Calculated properties

r²SCAN+rVV10 gives orthorhombic ordered Cs0.8Rb0.2I (Immm) an E_form of -1.75 eV per atom.
PET-MAD-S 1.6 (machine-learned potential) gives monoclinic ordered PbSi0.5Ge1.5 (Cm) (fixed Sn2SiGe3 cell) a minimum optical phonon frequency ω_min at the Γ point (imaginary modes negative) of 35.98 cm⁻¹.
DFT (r2SCAN) gives Ba2GeO4 (P21/c) an elastic constant C11 of 101 GPa, an elastic constant C12 of 42.1 GPa, an elastic constant C13 of 45.6 GPa, an elastic constant C22 of 151 GPa, an elastic constant C23 of 48.0 GPa and an elastic constant C33 of 117 GPa.
r²SCAN+rVV10 predicts that monoclinic Tl3MnPu2Te6 (C2/m) has a calculated energy band gap of 0.00 eV.
DFT (r2SCAN) gives the (110) face of monoclinic LiCaMgSiN3 (C2/m) a surface energy σ of 1.41 J/m2.
r²SCAN+rVV10 shifted to the HSE06 gap gives KLiAgCl3 (P21/m) an absorption threshold for vertical transitions at α = 1 μm⁻¹ of 4.63 eV, a calculated absorption onset energy minus bandgap of 0.28 eV, an absorption threshold for vertical transitions at α = 10 μm⁻¹ of 6.15 eV, an α_dir(589 nm) of 0.00 per μm and an ideal solar conversion efficiency of a 0.5 micron thick PV cell without phonon-assisted absorption of 0.0 %.
DFT (r2SCAN) predicts that rhombohedral KAg4NBr2 (R-3m) has a mass per unit volume of 5.730 g/cm³, a mean NN distance of 2.600 Å, a unit cell dimension a of 4.243 Å, a lattice constant c of 35.92 Å and a mean nearest-neighbour distance of Ag of 2.354 Å.
r²SCAN+rVV10 predicts that non-crystalline SiOxNy (O:N = 24:76) (remark: a learned potential made the glass) has a dens. of 2.95 g/cm³.
DFT (r2SCAN) gives monoclinic PbTaF7 (P21/m) a hole–LO-phonon Fröhlich coupling αh of 12.3 and an effective longitudinal optical phonon frequency of 36 meV.
DFT (r2SCAN) predicts that tetragonal Sc2CuGa9 (P4/mmm) has a DOS at EF of 0.32 per eV per atom.
PET-OMat-S (machine-learned potential) predicts that tetragonal AgAlSe2 (P-4m2) has an average volume per atom of 25.2 Å^3/atom. Experiment gives AgAlSe2 (I-42d) a volume of 23.83 Å³/atom (diffraction).
DFT (r2SCAN) predicts that the Mössbauer signal from 237Np nuclei in monoclinic Cs2Np2(PO4)F7 (P21/c) has a site-averaged isomer shift δIS (rel. to NpAl2) of -5 mm/s.
r²SCAN+rVV10 predicts that Pm-3m NiAl(110) on Pnma BaI2(001) (remark: this method failed a lab check: work of separation) has a work of separation (WoS) of 0.42 J/m2.
DFT (r2SCAN) gives WAl14 (P42/mnm) a DOS at EF with SOC of 0.42 per eV per atom and a cohesion energy calculated with SO coupling of 3.82 eV per atom.
DFT (r2SCAN) predicts that CaFeOS (P63mc) has a number of electrons in occupied 3d states per Fe atom of 6.4, a band center ε_3d − E_VBM of occupied Fe states of -3.19 eV, a number of electrons in occupied 2p states per O atom of 5.3, a band center ε_2p − E_VBM of occupied O states of -4.19 eV, a number of electrons in occupied 3p states per S atom of 5.1 and a band center ε_3p − E_VBM of occupied S states of -4.29 eV.
r²SCAN shifted to the HSE06 gap gives monoclinic CsV3O8 (P21/m) a principal index of refraction at λ = 589 nm with vibration direction 10° from c of 2.08, an index of refraction for b-polarized light (589 nm) of 2.25 and an index of refraction at 589 nm along a principal axis tilted 16° from a of 2.27.
r²SCAN+SOC gives tetragonal Tl2SnBr6 (I4/m) a valence-band spin splitting Δv of 0.00 meV, a linear spin-splitting coefficient for holes of 0.00 eV Å, a SOC-induced conduction-band spin splitting of 0.00 meV and a conduction band spin splitting parameter αc of 0.00 eV Å.
DFT (r2SCAN) gives dolomite-type BaSn(BO3)2 a B/G ratio of 2.51, a longitudinal wave velocity of 5.86 km s⁻¹, a shear sound velocity of 2.99 km s⁻¹, a mean sound speed of 3.35 km s⁻¹, a ΘD of 425 K and a lower limit of lattice thermal conductivity of 1.2 W/(m·K).
DFT (LDA) gives cubic MgTaRu2 (Fm-3m) an average volume per atom of 14.5 Å^3/atom.
DFT (PBEsol) gives tetragonal Ir2Ni4Al2C (P4/mmm) an E_form of -0.38 eV per atom.
DFT (r2SCAN) gives FeB2 (Pnma) an average volume per atom of 7.1 Å^3/atom. As measured, FeB2 (P6/mmm) has a volume of 8.12 Å³/atom (diffraction).
derived from AMSET without the carriers' screening of phonons (r²SCAN's bands fitted to HSE06's, with spin-orbit coupling), and from the phonons' Boltzmann equation (r²SCAN+rVV10) gives tetragonal Ag2BeSiTe4 (I-4) a peak p-type ZT at 300 K with the calculated lattice thermal conductivity of 0.12.
r²SCAN+rVV10 predicts that the (101) face of tetragonal Li2CdSe2 (P42/nmc) has a surface energy σ of 0.45 J/m2.
hybrid DFT (HSE06) predicts that the point defect Mo_Zn in wurtzite ZnO (P63mc) has a (4+/3+) thermodynamic transition level above the valence band edge of 0.55 eV and a (4+/3+) thermodynamic transition level below the conduction band edge of 1.97 eV.
the Bethe-Salpeter equation (on r²SCAN's bands, from G0W0's gap) gives triclinic K10Sn(PO4)4 (P1) (gap: G0W0) a calculated first bright exciton energy (based on the G0W0 gap) of 5.66 eV.
r²SCAN with HSE06 band edges predicts that the point defect Li_Mg in monoclinic MgGa4O7 (C2/c) (remark: further charges may be stable) has a photoluminescence linewidth at 300 K for recombination of a conduction-band electron with the defect in charge state 0 of 0.69 eV.
DFT (r2SCAN) gives orthorhombic Zn3BeO4 (Pmn21) a Δa/a0 in percent at a ΔV/V0 of 1% of 0.36, a relative change in lattice constant b (%) for a volume expansion of 1% of 0.34 and a % change in c per 1% change in cell volume of 0.30.
DFT (r2SCAN) predicts that hexagonal Hf2Ta2AlC3 (P63/mmc) has an average volume per atom of 13.4 Å^3/atom.
r²SCAN+rVV10 predicts that tetragonal Ta2MoRh (P4/mmm) has a N(E) within ~0.2 eV of EF of 0.641 states/eV per atom and a mean Fermi velocity ⟨vF⟩ of 4.531 10⁵ m/s.
hybrid DFT (HSE06) gives the point defect Va_In in monoclinic AgCdInSe3 (Cm) (remark: further charges may be stable) a (+/-) thermodynamic transition level above the valence band edge of 0.35 eV and a (+/-) thermodynamic transition level below the conduction band edge of 0.39 eV.
HSE06 with r²SCAN's spin-orbit shift predicts that the WSeS/ZrSeS vdW heterojunction has a calculated Eg(ZrSeS) of 1.376 eV and a calculated Eg(WSeS) of 1.904 eV.
r²SCAN+rVV10 predicts that La6PtTe2 (P-62m) has an energy above hull (E_hull) of 19 meV atom⁻¹, a cohesive energy of 5.16 eV per atom, a mass per unit volume of 7.68 g/cm³ and a DFT+SOC formation energy of -1.098 eV per atom.